Computed values

Hg₂SeTe in I4̄2m
functional: MACE-MPA-0 (machine-learned potential)
E_form: -0.20 eV/atom

Sc₄TaN₅ in Immm
functional: DFT (r2SCAN)
C11: 475 GPa
C12: 114 GPa
C13: 129 GPa
C22: 513 GPa
C23: 114 GPa
C33: 475 GPa

BaRuZnP in P4/nmm
functional: DFT (r2SCAN)
E_form: -0.69 eV/atom

V2WSi6 in C222
functional: hybrid DFT (HSE06)
E_form: -0.47 eV/atom

Rb₂LiInBi₂ in Ibam
functional: r2SCAN+rVV10
mean energy of the filled bismuth 6s states measured from the valence band edge: -10.31 eV
Bi 6p PDOS per atom integrated over occupied states: 4.1
mean energy of the filled bismuth 6p states measured from the valence band edge: -1.52 eV

diamond-cubic Ge in Fd-3m
functional: DFT (r2SCAN)
specific heat capacity at 300 K: 0.319 kJ/(kg K)

Sr₂YSb₃Te₈ in C2/m
functional: hybrid DFT (HSE06)
theoretical smallest direct gap: 1.58 eV
theoretical E_gap with SO coupling: 0.90 eV

Ti₄Nb₃Pt₂ in P3̄m1
functional: DFT (r2SCAN)
imaginary part of the interband dielectric function at 3 eV: 16
imaginary part of the interband dielectric function at 5 eV: 11

AgZnGa3 in Cmcm
functional: DFT (r2SCAN)
hyperbolic spectral bandwidth Δ(ħω): 0.00 eV
mean imaginary part of the interband dielectric function from 800 to 2500 nm: 73

Ca₂MnO₄ in Pbam, (010) facet, film thickness 4.6 Å
functional: r2SCAN+rVV10
surface electron affinity χ: 2.71 eV

orthorhombic GeSe(001) grown on monoclinic BiVO₄(010)
functional: r2SCAN+rVV10
work of interfacial separation: 0.350 J m⁻²
shortest interatomic distance across the interface: 2.03 Å
interface dipole potential: -0.576 eV

perovskite CaTcO₃
functional: DFT (r2SCAN)
n-type DOS effective mass: 2.4 mₑ
NC (300 K): 9.1e+19 per cm³
energy separation to the next conduction band of the same spin: 0.00 eV
hole effective mass mh*: 3.8 mₑ
effective hole mass for density of states calculations: 12 mₑ
effective density of states in the valence band at 300 K: 1e+21 per cm³

WMoSe₄ in Cmm2
functional: r2SCAN+rVV10
energy of exfoliation: 20.9 meV Å⁻²
E_exfoliation: 66 meV atom⁻¹
exfoliation energy relative to a lower-energy bulk stacking: 22.5 meV Å⁻²
depth of the monolayer valence band maximum below the vacuum level: 5.47 eV

Ag₂HgGeSe₂Te₂ in P1, P1 site ordering, fraction of unlike pairs = 50%
functional: PET-OMat-S (machine-learned potential)
vt (polycrystal): 1.168 km/s
elastic Debye temperature θD: 124.7 K

Sn3GeO5 in P21, neutral O vacancy (site 2 of 5), 36-atom cell
functional: hybrid DFT (HSE06)
maximum host-atom displacement Δr_max: 0.390 Å

MnP-type PdGe
functional: DFT (r2SCAN)
average volume per atom: 16.1 Å³ per atom
measured: volume 15.75 Å³/atom (diffraction)